Computed values

Q: What does r²SCAN give for Sr4PbPt4O11 (P-1)?
A: The calculated band gap is 0.76 eV.

Task: estimate the r2SCAN+rVV10 result for orthorhombic Sn(CH3)2(SCN)2 (Pmmn).
Answer: electrons per atom (filled shells, N 2p) 3.8, band centre from the valence band top (filled shells, N 2p) -3.57 eV, electrons per atom (filled shells, H 1s) 0.7, band centre from the valence band top (filled shells, H 1s) -5.04 eV, electrons per atom (filled shells, S 3p) 4.2 and band centre from the valence band top (filled shells, S 3p) -1.70 eV

Task: estimate the r2SCAN+D3(BJ) result for monoclinic HfPt2S3Se3 (Cm).
Answer: hole mass (harmonic mean over directions) 0.372 m_e

Task: estimate the r²SCAN result for tetragonal AlIrPdZn (P4mm).
Answer: volume 13.7 Å³ per atom

Task: estimate the r²SCAN result for tetragonal Ga3InZn (I4mm).
Answer: elastic constant (C11) 78.7 GPa, elastic constant (C12) 45.8 GPa, elastic constant (C13) 38.7 GPa, elastic constant (C33) 109 GPa, elastic constant (C44) 21.1 GPa and elastic constant (C66) 10.1 GPa

Q: What does r²SCAN give for monoclinic HfO4V (P2_1/c)?
A: The shortest distance between two atoms is 1.792 Å.

Task: estimate the r2SCAN+rVV10 shifted to the HSE06 gap result for orthorhombic AsCaSbSrZn (Cmc2_1).
Answer: refractive index at long wavelengths 3.23, electronic permittivity 10.4, refractive index at 589 nm 3.78, birefringence at long wavelengths 0.121, birefringence at 589 nm 0.093 and onset of direct absorption at 1 per μm 1.06 eV

Task: estimate the r²SCAN result for the dilute limit of Mn doping in cubic AgCu4Zr (F-43m) (remark: it replaces Ag; with a chemical potential of -0.14 eV for the replaced atom).
Answer: heat of solution from its element 0.04 eV

Q: What does HSE06 give for yttrium incorporated on the barium sublattice in rock-salt BaS (Fm-3m)?
A: The transition level above valence band (+1/0) is 3.08 eV and the transition level below conduction band (+1/0) is 0.04 eV.

Task: estimate the r2SCAN+rVV10 result for NaHg2InS4 (I-42m).
Answer: energy above hull 71 meV/atom, cohesive energy 2.81 eV/atom, density 5.35 g/cm³ and formation energy with spin-orbit coupling -0.615 eV/atom

Q: What does r2SCAN+rVV10 give for PtP2S6 (R3) (at 300 K)?
A: The median speed (heat carriers along the best direction) is 2.7 km/s and the median lifetime (heat carriers along the best direction) is 35 ps.

Task: estimate the HSE06 result for orthorhombic CoO6PdRh2 (Cmmm).
Answer: sizes of the largest moments within atomic spheres (Co) 2.62 μB, sizes of the largest moments within atomic spheres (Rh) 0.43 μB and sizes of the largest moments within atomic spheres (Pd) 0.19 μB

Q: What does r2SCAN+rVV10 give for the bct In(101)/tetragonal LaOF(001) interface (remark: this method failed a lab check: work of separation)?
A: The work of separation is 0.476 J/m².

Task: estimate the r²SCAN result for monoclinic C4N4PtTl2 (P2_1/c) (remark: without LO-TO splitting).
Answer: top optical phonon 2210 cm⁻¹

Q: What does r²SCAN give for a neutral magnesium antisite on the copper site (site 4 of 4) in monoclinic Cu8Mg3Y (Cm) (supercell of 36 atoms)?
A: The density of states within about 0.4 eV of the Fermi level is 0.439 states/eV per atom.

Q: What does r²SCAN give for orthorhombic B4Co2Nb (Immm)?
A: The mean Bader basin volume (Nb) is 10.4 Å³, the mean Bader basin volume (Co) is 9.4 Å³ and the mean Bader basin volume (B) is 7.4 Å³.

Task: estimate the r2SCAN+U result for Ba4Fe2WMoO12 (C2).
Answer: largest spin moment within a sphere 3.48 μB and best other order less best altermagnet -7.8 meV per magnetic atom

Q: What does r²SCAN give for ZrIrPdZn (I-4m2)?
A: The resistivity times mean free path along worst axis is 51.8 ×10⁻¹⁶ Ω m².

Q: What does r²SCAN give for a (011)-oriented α-C3Mg2 surface (outermost layer Mg, subsurface C, from the bulk band edges)?
A: The surface electron affinity is 1.58 eV.

Task: estimate the r2SCAN+U result for monoclinic CuO6PdY2 (P2_1/c).
Answer: other spins edge below the valence band top 0.14 eV and other spins edge above the conduction band bottom 0.74 eV

Q: What does r²SCAN give for orthorhombic Ga2Ir5Si (Pbam)?
A: The reflectance (450 nm) is 58 %, the reflectance (550 nm) is 57 %, the reflectance (633 nm) is 57 % and the reflectance (650 nm) is 57 %.

Q: What does r2SCAN+rVV10 give for orthorhombic CsGaS3Sr (Cmcm)?
A: The energy above hull is 82 meV/atom, the cohesive energy is 4.10 eV/atom and the density is 3.56 g/cm³.

Task: estimate the r²SCAN result for Sc2Mg3Ru (P4/mmm).
Answer: field gradient Vzz (Sc) 1.27 ×10²¹ V/m², field gradient's asymmetry (Sc) 0.00, quadrupole coupling size (Sc) 6.77 MHz, highest NQR line (Sc) 1.45 MHz, field gradient Vzz (Ru) 6.73 ×10²¹ V/m² and field gradient's asymmetry (Ru) 0.00

Q: What does r2SCAN with HSE06 band edges give for a calcium antisite on the magnesium site in double perovskite Ca2MgO6W (at the chemical potential limit most favorable to the defect) (remark: further charges may be stable)?
A: The formation energy with Fermi level at valence band top (charge +2) is -0.31 eV, the formation energy with Fermi level at valence band top (charge +1) is -0.24 eV and the formation energy with Fermi level at valence band top (charge 0) is 0.85 eV.

Task: estimate the r²SCAN result for tetragonal Ir5MgV4 (P4/mmm).
Answer: unscreened plasma energy of free electrons 5.31 eV, least unscreened plasma energy over polarisations 4.29 eV, lowest plasmon 13.26 eV, sunlight absorbed by an opaque piece 37 %, daylight through a 10 nm film 13 % and width of hyperbolic range 0.00 eV

Task: estimate the PBEsol result for rhombohedral Bi2O3 (R-3c) (remark: without LO-TO splitting).
Answer: top optical phonon 510 cm⁻¹

Task: estimate the r²SCAN result for N_i diffusion in bcc Ta (Im-3m).
Answer: migration barrier (in all three dimensions) 1.56 eV

Q: What does PBEsol give for tetragonal I4In2Se (I4/mmm)?
A: The lowest optical phonon at the zone centre (negative if imaginary) is 26.13 cm⁻¹.

Q: What does r²SCAN give for monoclinic GeInY2 (P2_1/m)?
A: The field gradient Vzz (In) is -14.0 ×10²¹ V/m², the field gradient's asymmetry (In) is 0.76, the quadrupole coupling size (In) is 261 MHz, the highest NQR line (In) is 41.4 MHz, the field gradient Vzz (Ge) is 4.59 ×10²¹ V/m² and the field gradient's asymmetry (Ge) is 0.96.

Q: What does r²SCAN give for tetragonal AlInMgO4 (P4_122)?
A: The quadrupole coupling size (In) is 53.2 MHz, the highest NQR line (In) is 8.86 MHz, the field gradient Vzz (Al) is 0.55 ×10²¹ V/m², the field gradient's asymmetry (Al) is 0.92, the quadrupole coupling size (Al) is 1.96 MHz and the highest NQR line (Al) is 0.526 MHz.

Task: estimate the r2SCAN+rVV10 result for In2O3–SnO2–ZnO–Ga2O3 glass (31.9 mol% In2O3, 33.3 mol% SnO2, 27.8 mol% ZnO, 6.9 mol% Ga2O3) (remark: a learned potential made the glass; this method failed its lab check; its conductivities tend to be low).
Answer: Allen-Feldman thermal conductivity at 300 K 0.771 W/(m K) and thermal diffusivity at 300 K 0.306 mm²/s

When In (I4/mmm) is measured, the quadrupole coupling is 45.24 MHz (for In, for ¹¹⁵In, at 4.2 K, by nuclear quadrupole resonance, on a polycrystal).
Task: estimate the r²SCAN result for tetragonal In (I4_1/acd).
Answer: field gradient Vzz (In) 6.49 ×10²¹ V/m², field gradient's asymmetry (In) 0.71, quadrupole coupling size (In) 121 MHz and highest NQR line (In) 19.4 MHz